compound, space group, case, lab value, functional, result
zinc antimonate, "P42/mnm, No. 136", temperature: 300, volume = 11.19 Å³/atom (diffraction), "self-consistent phonons (a learned potential corrected by r2SCAN, on DFT's structure as the potential relaxed it when warm)", lowest static frequency in the superlattice at 300 K by SCPH in a potential corrected to r2SCAN 62 cm⁻¹; static frequency of the softest mode that doubles the cell at 300 K by SCPH in a potential corrected to r2SCAN 62 cm⁻¹; static frequency of the lowest optical mode at Γ at 300 K by SCPH in a potential corrected to r2SCAN 105 cm⁻¹; anharmonicity σ at 300 K by SCPH in a potential corrected to r2SCAN 0.19; volume at 300 K by SCPH in a potential corrected to r2SCAN 11.41 Å³ per atom; vibrational free energy at 300 K by SCPH in a potential corrected to r2SCAN 49.1 meV per atom
ZnC2N3, "C2/m, No. 12", temperature: 300, -, "self-consistent phonons (a learned potential corrected by r2SCAN+rVV10, on DFT's structure as the potential relaxed it when warm)", lowest static frequency in the superlattice at 300 K by SCPH in a potential corrected to r2SCAN -11 cm⁻¹; static frequency of the softest mode that doubles the cell at 300 K by SCPH in a potential corrected to r2SCAN -11 cm⁻¹; static frequency of the lowest optical mode at Γ at 300 K by SCPH in a potential corrected to r2SCAN 37 cm⁻¹; anharmonicity σ at 300 K by SCPH in a potential corrected to r2SCAN 0.30; volume at 300 K by SCPH in a potential corrected to r2SCAN 17.48 Å³ per atom; vibrational free energy at 300 K by SCPH in a potential corrected to r2SCAN 78.7 meV per atom
Sn2TeI2, "R-3m, No. 166", temperature: 300, -, "self-consistent phonons (a learned potential corrected by r2SCAN+rVV10, on DFT's structure as the potential relaxed it when warm)", "lowest static frequency in the superlattice at 300 K by SCPH in a potential corrected to r2SCAN 11 cm⁻¹; static frequency of the softest mode that doubles the cell at 300 K by SCPH in a potential corrected to r2SCAN 11 cm⁻¹; static frequency of the lowest optical mode at Γ at 300 K by SCPH in a potential corrected to r2SCAN 41 cm⁻¹; static frequency of the lowest optical mode at Γ, if it's polar, at 300 K by SCPH in a potential corrected to r2SCAN 41 cm⁻¹; anharmonicity σ, with zero-point motion, at 300 K by SCPH in a potential corrected to r2SCAN 0.37; volume at 300 K by SCPH in a potential corrected to r2SCAN 38.00 Å³ per atom"
Na2MgF4, "I4/mmm, No. 139", temperature: 300, -, "self-consistent phonons (a learned potential corrected by r2SCAN, on DFT's structure as the potential relaxed it when warm)", "lowest static frequency in the superlattice at 300 K by SCPH in a potential corrected to r2SCAN -64 cm⁻¹; static frequency of the softest mode that doubles the cell at 300 K by SCPH in a potential corrected to r2SCAN -64 cm⁻¹; static frequency of the lowest optical mode at Γ at 300 K by SCPH in a potential corrected to r2SCAN 87 cm⁻¹; static frequency of the lowest optical mode at Γ, if it's polar, at 300 K by SCPH in a potential corrected to r2SCAN 87 cm⁻¹; anharmonicity σ, with zero-point motion, at 300 K by SCPH in a potential corrected to r2SCAN 0.58; volume at 300 K by SCPH in a potential corrected to r2SCAN 12.67 Å³ per atom"
Al2SnSb2, Pnma, temperature: 300, -, "self-consistent phonons (a learned potential corrected by r2SCAN+rVV10, on DFT's structure as the potential relaxed it when warm)", lowest static frequency in the superlattice at 300 K by SCPH in a potential corrected to r2SCAN 16 cm⁻¹; static frequency of the softest mode that doubles the cell at 300 K by SCPH in a potential corrected to r2SCAN 16 cm⁻¹; static frequency of the lowest optical mode at Γ at 300 K by SCPH in a potential corrected to r2SCAN 27 cm⁻¹; anharmonicity σ at 300 K by SCPH in a potential corrected to r2SCAN+rVV10 0.19; volume at 300 K by SCPH in a potential corrected to r2SCAN 30.49 Å³ per atom; vibrational free energy at 300 K by SCPH in a potential corrected to r2SCAN -24.2 meV per atom
Cu2ScIrS4, "Pm, No. 6", temperature: 300, -, "self-consistent phonons (a learned potential corrected by r2SCAN, on DFT's structure as the potential relaxed it when warm)", "lowest static frequency in the superlattice at 300 K by SCPH in a potential corrected to r2SCAN 10 cm⁻¹; static frequency of the softest mode that doubles the cell at 300 K by SCPH in a potential corrected to r2SCAN 10 cm⁻¹; static frequency of the lowest optical mode at Γ at 300 K by SCPH in a potential corrected to r2SCAN 24 cm⁻¹; static frequency of the lowest optical mode at Γ, if it's polar, at 300 K by SCPH in a potential corrected to r2SCAN 24 cm⁻¹; anharmonicity σ, with zero-point motion, at 300 K by SCPH in a potential corrected to r2SCAN 0.33; volume at 300 K by SCPH in a potential corrected to r2SCAN 17.20 Å³ per atom"
Ca3GeO, C2221, temperature: 300, Ca3GeO (Pm-3m): volume = 21.14 Å³/atom (diffraction), "self-consistent phonons (a learned potential corrected by r2SCAN, on DFT's structure as the potential relaxed it when warm)", "lowest static frequency in the superlattice at 300 K by SCPH in a potential corrected to r2SCAN -20 cm⁻¹; static frequency of the softest mode that doubles the cell at 300 K by SCPH in a potential corrected to r2SCAN 33 cm⁻¹; static frequency of the lowest optical mode at Γ at 300 K by SCPH in a potential corrected to r2SCAN -20 cm⁻¹; static frequency of the lowest optical mode at Γ, if it's polar, at 300 K by SCPH in a potential corrected to r2SCAN -20 cm⁻¹; anharmonicity σ at 300 K by SCPH in a potential corrected to r2SCAN 0.25; volume at 300 K by SCPH in a potential corrected to r2SCAN 21.36 Å³ per atom"
Ba3TaCuAs4, "P212121, No. 19", temperature: 300, -, "self-consistent phonons (a learned potential corrected by r2SCAN, on DFT's structure as the potential relaxed it when warm)", "lowest static frequency in the superlattice at 300 K by SCPH in a potential corrected to r2SCAN 23 cm⁻¹; static frequency of the softest mode that doubles the cell at 300 K by SCPH in a potential corrected to r2SCAN 23 cm⁻¹; static frequency of the lowest optical mode at Γ at 300 K by SCPH in a potential corrected to r2SCAN 39 cm⁻¹; static frequency of the lowest optical mode at Γ, if it's polar, at 300 K by SCPH in a potential corrected to r2SCAN 39 cm⁻¹; anharmonicity σ at 300 K by SCPH in a potential corrected to r2SCAN 0.23; volume at 300 K by SCPH in a potential corrected to r2SCAN 29.61 Å³ per atom"
RbMgSb, "P4/nmm, No. 129", temperature: 300, -, "self-consistent phonons (a learned potential corrected by r2SCAN+rVV10, on DFT's structure as the potential relaxed it when warm)", lowest static frequency in the superlattice at 300 K by SCPH in a potential corrected to r2SCAN 20 cm⁻¹; static frequency of the softest mode that doubles the cell at 300 K by SCPH in a potential corrected to r2SCAN 20 cm⁻¹; static frequency of the lowest optical mode at Γ at 300 K by SCPH in a potential corrected to r2SCAN 63 cm⁻¹; anharmonicity σ at 300 K by SCPH in a potential corrected to r2SCAN+rVV10 0.22; volume at 300 K by SCPH in a potential corrected to r2SCAN 34.03 Å³ per atom; vibrational free energy at 300 K by SCPH in a potential corrected to r2SCAN -49.0 meV per atom